Table 6. Electron affinity of some elements
Element	EA (eV)
radon	unbound
thorium	0.61
uranium	0.31